We ran r2SCAN on 21R-carborundum (R3m) (for T = 600 K) and found that its lattice thermal conductivity (kL) is 140 W m⁻¹ K⁻¹, its lattice contribution to thermal conductivity in the isotopically pure limit is 140 W m⁻¹ K⁻¹, its lattice thermal conductivity of a polycrystal with 100 nm grains is 60 W m⁻¹ K⁻¹, its lattice contribution to the thermal diffusivity is 41 mm²/s, its constant-volume heat capacity is 3.33 MJ/(m³ K) and its heat-capacity-weighted relative anharmonic linewidth (% of phonon frequency) is 0.38.
We ran GW (G0W0@r2SCAN) on CaFe2O4-type strontium yttrate and found that its calculated Eg (direct) is 6.07 eV, its spectral weight of the quasiparticle peak at the VBM is 0.77, its QP weight at the CBM is 0.84, its calculated band gap with SOC is 6.07 eV and its calculated minimum direct band gap with spin-orbit coupling is 6.07 eV. Experimentally, SrY2O4 (Pnma) has a band gap of 6.1 eV (vacuum-ultraviolet reflectance).
When RhCu5 (P2/m) is calculated with PBEsol, the incompressibility is 186 GPa.
We ran PET-OMat-S (machine-learned potential) on Mo3Ir (Pm-3n) (-1% uniaxial strain along [111]) and found that its V/N is 15 A^3/atom.